| Compound | Space group | Method | Result | experiment |
|---|---|---|---|---|
| Fe2 In1 Zr1 | Pmma, no. 51 | r2SCAN meta-GGA | atomic volume 17 A^3/atom | - |
| N2 Sr2 Zn1 | I4/mmm, no. 139 | r²SCAN+rVV10 | atomic volume 19 A^3/atom | volume = 19.24 Å³/atom (diffraction) |
| B1 Ni3 Y1 | Imma, no. 74 | r2SCAN meta-GGA | unscreened plasma energy of the conduction electrons 2.51 eV; lowest bare plasma energy over all polarisations 2.03 eV; lowest-energy plasmon 9.63 eV; −ε′/ε″ (633 nm) 0.41; solar absorptivity of the opaque material 39 %; T$_{lum}$ (film thickness 10 nm) 27 % | - |
| RbKSbF5 | Cmcm | HSE06 hybrid DFT | calculated band gap 6.1 eV | - |